| Crystal | Symmetry | System | Method | Result | experiment |
|---|---|---|---|---|---|
| zinc telluride | - | +0.5% strain applied along the [111] axis | r²SCAN | lowest optical phonon frequency at Γ (imaginary shown as negative) 174.5 cm-1; average κL at 300 K 19.18 W/(m K); 300 K lattice thermal conductivity (LTC) transverse to the c axis 19.15 W/(m K); lattice thermal conductivity parallel to c (300 K) 19.25 W/(m K); isotopically pure lattice thermal conductivity κ_pure at 300 K, averaged over x, y and z 20.03 W/(m K) | unstrained ZnTe (F-43m): thermal conductivity 18 W/(m K) (300 K), thermal conductivity 13.21 W/(m K) (295 K, photopyroelectric diffusivity and effusivity) |
| PbCuF4 | I4/mcm | - | r²SCAN shifted to the HSE06 gap | refractive index in the long-wavelength limit 1.68; ε∞ 2.82; refractive index at 589 nm 1.70; long-wavelength Δn 0.024; birefringence at a wavelength of 589 nm 0.027; Abbe value 39 | - |